orthorhombic La$_{3}$CmO$_{7}$ [Cmcm, #63] was studied in r2SCAN, where its distance to the convex hull equals 1 meV/atom, its cohesive energy per atom equals 6.58 eV/atom, its mass density equals 7.26 g/cc, its total magnetic moment equals 5 μB per formula unit and its formation energy per atom including spin-orbit coupling equals -3.401 eV/atom.
Within G₀W₀@r²SCAN, cotunnite-type SnCl$_{2}$ (geometry from r2SCAN plus rVV10 nonlocal correlation) is found to have a calculated energy band gap of 4.79 eV. As measured, SnCl2 (Pnma) has a band gap of 3.9 eV (300 K, diffuse reflectance).
Within HSE06, trigonal BaSiTeO$_{6}$ [P$\bar{3}$1c, #163] is found to have a calculated E$_{g}$^dir of 5.49 eV, a calculated E$_{g}$ (with SOC) of 5.33 eV and a calculated spin-orbit-corrected direct band-gap energy of 5.48 eV.
Zr2V3Si4 [P21/c] was studied in r2SCAN, where its Zr-4d N(E$_{F}$) per eV per Zr atom equals 0.40, its V-3d N(E$_{F}$) per eV per V atom equals 0.98 and its Si-3p N(E$_{F}$) per eV per Si atom equals 0.070.
orthorhombic CsAcZnSe$_{3}$ [Cmcm, #63] was studied in r²SCAN+rVV10, where its distance to the convex hull equals 22 meV/atom, its cohesive energy per atom equals 4.06 eV/atom, its mass density equals 5.41 g/cc and its formation energy per atom including spin-orbit coupling equals -1.660 eV/atom.
Within TASK, a neutral native Pb interstitial in monoclinic Pb$_{2}$HfTiO$_{6}$ [Cm, #8] (supercell size: 30 atoms) (remark: doubtful: the cell, or its vacuum, may be too small for this result) is found to have a calculated max. energy gap near E$_{F}$ of 1.381 eV and a calculated HOMO-LUMO energy gap ΔE$_{HL}$ of 0.000 eV.
Within PBEsol, tetragonal Al$_{4}$Sn [I4/m, #87] is found to have an atomic volume of 18.4 Å3/atom.
triclinic Mn$_{3}$OF$_{8}$ [P$\bar{1}$, #2] was studied in r²SCAN+U, where its oxygen electric field gradient (V$_{zz}$) equals -11.8 ×10²¹ V/m², its EFG asymmetry (O) equals 0.92, its absolute value of the nuclear quadrupole coupling constant of oxygen equals 7.27 MHz and its highest NQR transition frequency for O equals 1.95 MHz.
Within r2SCAN, tetragonal ScZr$_{4}$Ru$_{5}$ [P4/mmm, #123] is found to have a CIELAB lightness L* of 75, an a* (CIELAB colour) of 4, a b* coordinate in CIELAB colour space of 2 and a C* (CIELAB color) of 4.
Within PBEsol, orthorhombic TiNi$_{3}$ [Pmmn, #59] (at a pressure of 10 GPa) is found to have an atomic volume of 10.9 Å3/atom. In the lab, TiNi3 (P63/mmc) at ambient pressure shows a volume of 11.67 Å³/atom (diffraction).
orthorhombic ZnGaAlAs$_{2}$S [Imm2, #44] was studied in HSE06, where its calculated E$_{g}$^dir equals 1.27 eV, its mass density equals 4.33 g/cc and its energy relative to competing phases equals 50 meV/atom.
tetragonal Tl$_{2}$PbCl$_{2}$F$_{2}$ [I4/mmm, #139] was studied in r²SCAN+SOC, where its valence-band spin-splitting energy equals 0.00 meV, its valence-band spin-splitting constant equals 0.00 eV Å, its energy separation of the spin-split conduction bands equals 0.00 meV and its spin-splitting strength α in the conduction band equals 0.00 eV Å.
tetragonal Y$_{3}$Ru$_{2}$Pd [P4/mmm, #123] was studied in r2SCAN, where its G-modulus equals 46.8 GPa, its elastic modulus equals 123 GPa, its Poisson's ratio (μ) equals 0.32, its mass density equals 7.92 g/cc, its bulk modulus equals 111 GPa and its universal anisotropy factor A$_{U}$ equals 0.36.
tetragonal FeCo$_{4}$Sn$_{5}$ [P4/mmm, #123] (with the lattice vectors of FeCo$_{4}$Ga$_{5}$) was studied in r2SCAN, where its reflectivity at 589 nm equals 46.48 %, its refractive index n (λ = 589 nm) equals 2.897, its k (589 nm) equals 2.543, its refractive index n (λ = 193 nm) equals 3.094 and its k (193 nm) equals 1.794.
The (001) surface of TaSe3 [P21/m] (ending in Se over Se and Se) was studied in r²SCAN+rVV10, where its outward shift δz of outer Se atoms with respect to mid-slab equals 0.10 Å.
Within r2SCAN, tetragonal Nb$_{14}$MoRh [P4/mmm, #123] is found to have an ω$_{p}$ of 6.67 eV, a square root of the mean-square Fermi velocity of 5.66 ×10⁵ m/s, a ρλ of 6.70 ×10⁻¹⁶ Ω m², a minimum plasma frequency of 6.61 eV, a Drude plasma energy (maximum over directions) of 6.70 eV and a product of resistivity and electron mean free path along the most favourable axis of 6.63 ×10⁻¹⁶ Ω m².